## HfO₂ (hafnium(IV) oxide) (space group Pca2₁)
r²SCAN results
flatness of the crystal's equilibrium form: 1.14

## RbNaS (space group P4/nmm), Na_Rb defect
r2SCAN+rVV10 with HSE06 band edges results
trap level E_t − E_v (+1/0): 0.36 eV
trap depth E_c − E_t (+1/0): 3.11 eV

## MgNi₃P₂ (space group C2/m)
r²SCAN results
optical reflectivity R at 450 nm: 46 %
optical reflectivity R at 550 nm: 49 %
optical reflectivity R at 633 nm: 52 %
optical reflectivity R at 650 nm: 53 %

## RbNa₂TaSe₄ (space group I-42m)
vdW-DF3-opt2 results
remark: doubtful: it includes the strain energy of another functional's geometry
formation energy per atom: -1.06 eV per atom

## Mo₂P (dimolybdenum phosphide) (space group P2₁/m)
r²SCAN results
ε_2^inter(0.5 eV): 51
ε_2^inter(0.75 eV): 32
ε_2^inter(1 eV): 25
ε_2^inter(1.25 eV): 28
ε_2^inter(1.5 eV): 31
ε_2^inter(2 eV): 33

## Sc4InC2S (space group P-6m2)
r²SCAN results
principal EFG component V_zz at the S site: 2.43 ×10²¹ V/m²
S quadrupolar asymmetry parameter η_Q: 0.00
magnitude of e²qQ/h at the S site: 4.08 MHz
S NQR frequency ν_NQR (highest line): 2.04 MHz

## Tm₂O₃ (thulium sesquioxide) (space group Ia-3), calculated at 300 K
r²SCAN results
phonon thermal conductivity: 14 W m⁻¹ K⁻¹
isotopically pure κ_ph: 14 W m⁻¹ K⁻¹
lattice thermal conductivity including grain-boundary scattering (100 nm grains): 6.5 W m⁻¹ K⁻¹
lattice thermal diffusivity: 6.1 mm²/s
volumetric heat capacity at constant volume: 2.38 MJ/(m³ K)
specific-heat-weighted anharmonic phonon linewidth in percent of frequency: 1.2
lab value: thermal conductivity = 9.64 W/(m K) (300 K)

## ordered Ba₀.₅Sr₀.₅TiO₃ (space group Pmm2), 1/1 superlattice
GGA-PBEsol results
ρ_calc: 5.649 g cm⁻³
⟨d_NN⟩: 2.068 Å
unit-cell edge length a: 3.922 Å
b: 5.583 Å
c lattice constant: 5.594 Å
mean interatomic distance between barium and its 12 nearest neighbouring atoms: 2.801 Å

## TaRhPd₆ (space group I4/mmm)
r²SCAN results
real part of the dielectric constant at a wavelength of 633 nm: -7.6
imaginary part of the dielectric function at 633 nm: 34

## Ca₂ScPt₇Ge₃ (space group I-4m2)
r²SCAN results
d_NN(Pt–Ge): 2.43 Å
shortest Pt–Pt distance: 2.84 Å
d_NN(Sc–Pt): 2.84 Å
d_NN(Ca–Pt): 3.10 Å

## RuSeS (space group Pmn2₁)
r²SCAN results
single-crystal elastic constant C44: 120 GPa
single-crystal elastic constant C55: 72.9 GPa
single-crystal elastic constant C66: 124 GPa

## amorphous Zr86Hf14 oxide
r2SCAN+rVV10 results
remark: a learned potential made the glass
density d: 6.06 g cm⁻³